First-principles data

| Formula | Symmetry | System | Functional | Remark | Result | measured |
|---|---|---|---|---|---|---|
| Er$_{2}$CdS$_{4}$ | Fd$\bar{3}$m, No. 227 | - | DFT (r2SCAN) | - | Er RMS displacement per axis at 298 K 0.096 Å; Cd RMS displacement per axis at 298 K 0.108 Å; S RMS displacement per axis at 298 K 0.097 Å | - |
| ScAl$_{2}$CON | R$\bar{3}$m, No. 166 | - | HSE06 with spin–orbit coupling | - | undoped a-axis Seebeck coefficient at 600 K -54 μV K⁻¹; undoped a-axis Seebeck coefficient at 900 K -8 μV K⁻¹ | - |
| AgSbS$_{2}$ | Pnma, No. 62 | - | hybrid DFT (HSE06) | - | theoretical band gap 2.0 eV | AgSbS2 (miargyrite, monoclinic, Cc): band gap 1.72 eV (powder, diffuse reflectance spectroscopy) |
| ZrPt2Zn2 | P21/m | - | DFT (r2SCAN) | - | ⟨V$_{Bader}$⟩(Zr) 12.4 Å³; ⟨V$_{Bader}$⟩(Pt) 20.8 Å³; ⟨V$_{Bader}$⟩(Zn) 12.6 Å³ | - |
| MgAg2 | Cmcm | - | DFT (r2SCAN) | - | N_4d(E$_{F}$) of Ag in states/(eV·Ag atom) 0.032 | - |
| RbAuH$_{2}$ | I4/mcm, No. 140 | - | DFT (r2SCAN) | - | V/N 20 Å³ per atom | - |
| Ca$_{2}$TiNbN$_{4}$ | P2/m, No. 10 | - | DFT (r2SCAN) | - | small-sphere absorption in water over the 400–700 nm range 9.1 μm²/μm³; small-sphere absorption in water over the 700–1350 nm range 17 μm²/μm³ | - |
| Gd$_{2}$CuO$_{4}$ | I4/mmm, No. 139 | neutral Gd vacancy defect, Gd-rich | DFT (r2SCAN) | - | formation energy before geometry optimization 14.33 eV; total magnetic moment change ΔM 6 μ_B | - |
| V2O3 | C2/c | - | PBEsol+U | without LO-TO splitting | ω$_{max}$(Γ) 645 1/cm | - |
| AlSb(110) (F$\bar{4}$3m)/ZnGa$_{2}$O$_{4}$(110) (Fd$\bar{3}$m) interface | - | - | r²SCAN+rVV10 | - | work per unit area to separate the interface into two free surfaces 1.54 J/m²; shortest distance across the interface 1.80 Å; interface dipole -0.06 eV | - |
| Tl$_{2}$TiF$_{6}$ | P$\bar{3}$m1, No. 164 | - | hybrid DFT (HSE06) | - | theoretical band gap 5.1 eV | - |
| MgNiIrSn | I$\bar{4}$m2, No. 119 | - | DFT (r2SCAN) | - | small-sphere absorption in water over the 400–700 nm range 19 μm²/μm³; small-sphere absorption in water over the 700–1350 nm range 5.9 μm²/μm³ | - |